Calculated properties

When tetragonal AlNi2Pd (P4/mmm) (uniaxially strained by -0.5% along [001]) is calculated with WC, the electronic DOS in a window of about ±0.2 eV centered on the Fermi energy is 1.010 states/eV per atom, the average Fermi velocity is 2.442 10⁵ m/s, the spin polarisation in the vicinity of the Fermi level is -23.65 % and the largest single-site spin moment (m_max) is 0.215 μ_B.

When a NbAs(001)/Hf2N2S(01-11) junction is calculated with r2SCAN+rVV10, the shortest interfacial contact distance is 1.99 Å.

We ran PBEsol+SOC on the (110) surface of TiNbMnRu (P4mm) (6.4 Å film) and found that its net spin moment is 0.33 Bohr magnetons per atom.

We ran SevenNet-l3i5 (machine-learned potential) on monoclinic Hg3Te7Zn4 (Cm) and found that its E_f is -0.34 eV/atom.

When Sr2Ca3 (Ibam) is calculated with r²SCAN, the net spin moment is 0.12 Bohr magnetons per atom.

When trigonal AlBa3Fe2O9 (P-3m1) is calculated with r2SCAN+U, the electric field gradient Vzz at Fe is 0.31 ×10²¹ V/m², the EFG asymmetry (Fe) is 0.00 and the electric field gradient Vzz at Al is 0.03 ×10²¹ V/m².

We ran r2SCAN+U+rVV10 on tetragonal Br6CdCs2Cu (I4/mmm) and found that its electric field gradient Vzz at Cs is 0.56 ×10²¹ V/m², its EFG asymmetry (Cs) is 0.00, its Cs quadrupolar coupling magnitude is 0.047 MHz, its highest zero-field quadrupole resonance frequency of the Cs nuclei is 0.010 MHz, its electric field gradient Vzz at Cu is -10.2 ×10²¹ V/m² and its EFG asymmetry (Cu) is 0.00.

We ran r²SCAN on Ag2In2GeS6 (Cc) (at 300 K) and found that its lattice contribution to the thermal conductivity parallel to a is 0.68 W/(m K), its lattice thermal conductivity κl in the b direction is 0.52 W/(m K) and its κ_lat (c axis) is 0.77 W/(m K).

We ran PET-OMat-S (machine-learned potential) on LaNiCuSi (P63mc) and found that its elastic stiffness c44 is 22.44 GPa, its νH is 0.333, its speed of sound (longitudinal, polycrystalline) is 4.636 km s⁻¹, its vt (polycrystal) is 2.319 km s⁻¹ and its θD from the mean sound velocity is 294.5 K.

When CaZnSnP2 (P63mc) is calculated with HSE, the calculated band-gap energy is 0.62 eV.

We ran r²SCAN on a neutral vacant Co site in L12 Co3Ti (Pm-3m) (cobalt-rich environment) and found that its formation energy is 1.61 eV.

We ran AM05 on monoclinic HgS2Te2Zn3 (Cm) (remark: doubtful: the gap is so narrow that the bands may be inverted) and found that its direction-averaged hole mass mh (harmonic mean) is 0.188 m_0.

In experiments on ZnGa2GeN4 (alloy, P63mc), the band gap is 3.02 eV. When ZnGa2GeN4 (I-42m) is calculated with HSE, the calculated band-gap energy is 3.00 eV.

We ran HSE on tetragonal AgAs2Ga3Se2 (P-4m2) (under biaxial strain of -1.2% in the (110) plane) and found that its calculated band-gap energy is 0.90 eV.

We ran r²SCAN on monoclinic InMg2Pt2 (C2/c) and found that its 450 nm reflectance is 51 %, its 550 nm reflectance is 52 %, its 633 nm reflectance is 54 % and its 650 nm reflectance is 55 %.

We ran r2SCAN+U on Mg3Ni3MnO8 (R-3m) (at 600 K) and found that its cutoff frequency for 50% of the phonon heat transport is 94 cm^-1 and its cutoff frequency for 90% of the phonon heat transport is 303 cm^-1.

When PbMg2As2O8 (R-3) is calculated with r²SCAN, the E_f is -2.00 eV/atom.

We ran r²SCAN on cubic EuF6In (Fm-3m) and found that its CBM effective mass is 12.00 m_0.

We ran r²SCAN on tetragonal AlRu4Ti5 (P4/mmm) and found that its E_f is -0.73 eV/atom.

When tetragonal AcBrO (P4/nmm) is calculated with r²SCAN, the average QTAIM atomic volume of Ac is 22.8 Å³, the average QTAIM atomic volume of O is 14.1 Å³ and the average QTAIM atomic volume of Br is 33.6 Å³.

When orthorhombic La4SSe5 (Immm) is calculated with HSE, the calculated minimum vertical gap between the valence and conduction bands is 1.42 eV and the calculated energy gap including spin-orbit interaction is 1.27 eV.

As measured, CeRhAs (Pnma) has a = 7.535, b = 4.308, c = 7.365 Å (on the paper's own axes). When CeRhAs (Pnma) is calculated with OFR2, the cell length a is 7.548 Å, the unit-cell edge length b is 4.384 Å and the lattice parameter c is 7.147 Å.

We ran HSE06 with spin–orbit coupling on p-type conduction in monoclinic Li5NbO5 (C2/m) and found that its thermopower S with 1e+18 carriers/cm³ at 600 K is 802 uV/K, its thermopower S with 1e+19 carriers/cm³ at 600 K is 604 uV/K, its thermopower S with 1e+20 carriers/cm³ at 600 K is 406 uV/K and its thermopower S with 1e+21 carriers/cm³ at 600 K is 214 uV/K.

We ran HSE06 with spin–orbit coupling on p-type conduction in orthorhombic SSi (Cmc21) and found that its thermopower S with 1e+18 carriers/cm³ at 600 K is 544 uV/K, its thermopower S with 1e+19 carriers/cm³ at 600 K is 348 uV/K, its thermopower S with 1e+20 carriers/cm³ at 600 K is 163 uV/K and its thermopower S with 1e+21 carriers/cm³ at 600 K is 47 uV/K.

We ran PET-MAD-S 1.6+D3(BJ) (machine-learned potential) on tetragonal AlHg2LiSe4 (I-4) (under biaxial strain of +2% in the (110) plane) and found that its atomic volume is 26.2 Å³/atom.

When a Nb(110)/YbHg(110) junction, lattice match 2 is calculated with r2SCAN+rVV10, the work of interfacial separation is 2.57 J/m^2, the shortest interfacial contact distance is 2.98 Å and the contact potential is 1.37 eV.

We ran GGA-PBEsol on hexagonal MgPbSe3Zn (P63mc) (at a pressure of 6 GPa) and found that its direction-averaged hole mass mh (harmonic mean) is 0.496 m_0.

We ran r2SCAN+D3(BJ)-ATM on rhombohedral MgO6P3Rb (R3) and found that its direction-averaged hole mass mh (harmonic mean) is 1.765 m_0.

We ran r2SCAN+rVV10 on triclinic BaCu2Sb2Se6 (P-1) and found that its atomic volume is 30.1 Å³/atom.

When monoclinic AgF14Fe4 (P21/m) is calculated with r2SCAN+U, the ρ is 3.46 g/cm3 and the energy above the convex hull of competing phases is 33 meV/atom.

When orthorhombic Ga3Ni5 (Pbam) is calculated with r²SCAN, the nickel 3d occupation number per atom is 8.9, the normalized first moment of the occupied Ni 3d projected density of states about EF is -2.14 eV, the gallium 4s occupation number per atom is 1.2, the normalized first moment of the occupied Ga 4s projected density of states about EF is -7.72 eV, the gallium 4p occupation number per atom is 2.5 and the normalized first moment of the occupied Ga 4p projected density of states about EF is -4.62 eV.

When BaSrGeO4 (P212121) is calculated with HSE, the calculated band-gap energy is 5.83 eV.